Calculated properties

tetragonal CuIn3P2S2 (space group #115) by r²SCAN, quasi-harmonic to first order, at constant pressure, with the electrons' part, if any => CP (r²SCAN, T = 300 K) 183.2 J/(mol K)
cubic BrI3Rb4 (space group #221) by GGA-PBEsol => direction-averaged optical dielectric constant 2.797, mean linear thermal expansivity at 300 K 43.75 ppm/°C, Grüneisen coefficient at a temperature of 300 K 1.728, heat capacity at constant pressure (300 K) 211.60 J/(mol K), standard entropy at 298.15 K 469.68 J/(mol K), n_avg (long-wavelength limit, mean over directions) 1.672
Ag2Pb3Se4 (space group R-3m), temperature: 300 by PET-MAD, anharmonic (SCPH), at 300 K, on a structure that the potential relaxed and DFT didn't => volume at 300 K from SCPH with a machine-learned potential 27.48 Å³ per atom, vibrational entropy at 300 K from SCPH with a machine-learning potential 466.2 J/(mol K)
cubic BiBrH2Na6 (space group #225), temperature: 300 by self-consistent phonons (a learned potential corrected by r²SCAN+rVV10, on DFT's structure as the potential relaxed it when warm) => lattice vibrational entropy at T = 300 K (SCPH, ML force field corrected to r2SCAN) 342 J/(mol K), lowest temperature of dynamical stability from SCPH with an r2SCAN-corrected MLIP 0.0 K, anharmonicity score at 300 K for classical nuclei from SCPH with an r²SCAN-corrected ML potential 0.35
K2CdSnS4 (space group P2/m) by PET-OMAD, quasi-harmonic to first order, at constant pressure (on a structure that the potential relaxed and DFT didn't) => Cp at 300 K (MLIP) 193.6 J/(mol K)
tetragonal OPd (space group #131) by GGA-PBEsol => lowest zone-center optical phonon frequency (negative if imaginary) 155.1 cm-1, mean linear thermal expansivity at 300 K 5.327 ppm/°C, in-plane (⊥ c) coefficient of linear thermal expansion at 300 K 4.927 ppm/°C, linear expansion coefficient α∥c at 300 K 6.126 ppm/°C, Grüneisen coefficient at a temperature of 300 K 1.067, heat capacity at constant pressure (300 K) 38.60 J/(mol K) [measured: linear thermal expansion coefficient 6.7 10⁻⁶/K (tetragonal, along a, 293 to 1023 K), linear thermal expansion coefficient 7.7 10⁻⁶/K (tetragonal, along c, 293 to 1023 K), heat capacity 31.4 J/(mol K) (298 K)]
tetragonal Al2AsGaSb2 (space group #119) by GGA-PBEsol => lowest zone-center optical phonon frequency (negative if imaginary) 54.76 cm-1, mean linear thermal expansivity at 300 K 4.736 ppm/°C, Grüneisen coefficient at a temperature of 300 K 0.582, heat capacity at constant pressure (300 K) 138.06 J/(mol K), standard entropy at 298.15 K 200.40 J/(mol K)
cubic F2Pb (space group #225) by GGA-PBEsol => lowest zone-center optical phonon frequency (negative if imaginary) 109.3 cm-1, mean linear thermal expansivity at 300 K 27.17 ppm/°C, heat capacity at constant pressure (300 K) 75.60 J/(mol K), standard entropy at 298.15 K 111.75 J/(mol K) [measured: linear thermal expansion coefficient 28.5 10⁻⁶/K (300 K), heat capacity 17.75 cal/(mol K) (β, 298 K), standard entropy 114.4 J/(mol K) (β, 298.15 K)]
tetragonal AlBN2 (space group #115) by GGA-PBE => mean linear thermal expansivity at 300 K 3.726 ppm/°C, Grüneisen coefficient at a temperature of 300 K 1.079, heat capacity at constant pressure (300 K) 52.80 J/(mol K), standard entropy at 298.15 K 30.528 J/(mol K)
trigonal FeO8P2Zn2 (space group #147) by harmonic phonons (r²SCAN+U, with PBEsol+U's Born charges) => r²SCAN+U mean phonon frequency ⟨ω⟩ 457 cm-1, phonon ω_max (r2SCAN+U) 1291 cm-1, vibrational zero-point energy at the r2SCAN+U level 85.1 meV/atom, r2SCAN+U harmonic constant-volume heat capacity at 298 K 221 J/(mol K)
η-MgZn2 (space group P63/mmc) by PET-MAD corrected by r²SCAN, by thermodynamic integration => m.p. 915 K, latent heat of melting from a potential corrected by density functional theory 45.0 kJ/mol, volume change on melting (DFT-corrected potential) 8.9 % [measured: melting point 575 °C, or 848 K (congruent)]
monoclinic BeBr3Li (space group #15) by PBEsol, harmonic => PBEsol first phonon gap edge ratio (upper/lower, 1 if gapless) 1.09, harmonic ZPVE at the GGA-PBEsol level 36.3 meV/atom, vibrational entropy at 298 K (PBEsol) 177.5 J/(mol K)